## galena (lead sulfide)
vdW-DF3-opt2 results
computed energy gap: 0.4 eV
experiment: band gap 0.41 eV (cubic, 298 K)

## AuRuTe<sub>4</sub> (P2/m)
r²SCAN+rVV10 results
computed energy gap: 0.0 eV

## Li<sub>4</sub>AgCl<sub>5</sub> (P3m1)
HSE06 results
computed energy gap: 3.7 eV

## AuAgBr<sub>5</sub> (C2/m), (100)-plane biaxial strain: -0.8%
EV93 results
computed energy gap: 0.0 eV

## sodium sulfite (Na<sub>2</sub>SO<sub>3</sub>) (P-3)
r2SCAN results
computed energy gap: 5.4 eV

## Cu2GaAlS4 (I-4)
an optimally tuned hybrid with spin-orbit coupling results
computed energy gap: 2.9 eV

## AgAuSn<sub>2</sub> (R3m)
r2SCAN results
computed energy gap: 0.0 eV

## SrMgCl4 (I41/a)
HSE06 results
computed energy gap: 6.7 eV

## CdI2-type titanium ditelluride, uniaxial strain ∥ [11-20]: -1%
HSE06+D3(BJ) results
computed energy gap: 0.0 eV
experiment: unstrained TiTe2 (P-3m1): band gap 0 eV (metallic, no gap)

## RbCN (Pmmn)
LDA results
computed energy gap: 4.7 eV

## VIr<sub>2</sub>Rh (P4/mmm)
r2SCAN results
computed energy gap: 0.0 eV

## GdScCu<sub>4</sub> (Pmma)
r2SCAN results
computed energy gap: 0.0 eV

## Li<sub>2</sub>EuGeSe<sub>2</sub>S<sub>2</sub> (C2)
HSE06 results
computed energy gap: 2.0 eV

## CuMn<sub>2</sub>Se<sub>4</sub> (Fd-3m)
HSE06 results
computed energy gap: 0.0 eV

## GaAsSeS<sub>3</sub> (P1)
HSE06 results
computed energy gap: 2.3 eV

## Ruddlesden-Popper Ba2PbO4 (I4/mmm), start: r²SCAN
GW (G0W0 from r²SCAN) results
computed energy gap: 2.7 eV
experiment: band gap 1.45 eV (powder, diffuse reflectance)

## In<sub>7</sub>CrAs<sub>8</sub>S<sub>32</sub> (C2)
HSE06 results
computed energy gap: 2.1 eV

## Mg2SiO4 (Cmc21)
HSE06 results
computed energy gap: 6.8 eV
experiment: Mg2SiO4 (forsterite, olivine, Pnma): band gap 8.8 eV (approximate)

## PdPtCl<sub>6</sub> (C2/m)
r²SCAN+rVV10 results
computed energy gap: 0.6 eV

## Ga<sub>0.375</sub>In<sub>0.625</sub>Se (P-6m2), randomly mixed alloy
HSE06 results
computed energy gap: 1.4 eV

## RhPBr<sub>2</sub> (P3m1)
HSE06+D3 results
computed energy gap: 2.0 eV

## Ba<sub>2</sub>Mn(BO<sub>3</sub>)<sub>2</sub> (C2/m)
r²SCAN+U results
computed energy gap: 4.3 eV

## GdFeB<sub>4</sub> (Pbam)
r2SCAN results
computed energy gap: 0.0 eV

## B1 rubidium chloride, geometry: r2SCAN-rVV10
r²SCAN0 results
computed energy gap: 7.4 eV
experiment: band gap 8.2 eV (rocksalt, 80 K, direct, Γ15(3/2)-Γ1 interband threshold, optical absorption)